CuNiGa4S8 (space group P1); r²SCAN; site magnetic moment (max.): 1.37 μ_B; saturation magnetization: 0.00 T; energy by which FM order is favored over the best competing order: -46 meV per magnetic atom
NiPd$_{2}$H (space group P-3m1, #164); r²SCAN; site magnetic moment (max.): 1.10 μ_B; saturation magnetization: 0.00 T; modulus of the electron spin polarization P(E$_{F}$): 0.0 %; energy by which FM order is favored over the best competing order: -13 meV per magnetic atom
CrVO4-type FePO$_{4}$; r²SCAN; site magnetic moment (max.): 3.89 μ_B; saturation magnetization: 0.00 T; energy by which FM order is favored over the best competing order: -37 meV per magnetic atom [lab value: FePO4 (Pnma): ordered moment = 4.15 μB (for Fe, at 2 K, by neutron diffraction, on a powder)]
VO2 (space group P4/nmm); r2SCAN+U; site magnetic moment (max.): 0.70 μ_B; saturation magnetization: 0.00 T; energy by which FM order is favored over the best competing order: -25 meV per magnetic atom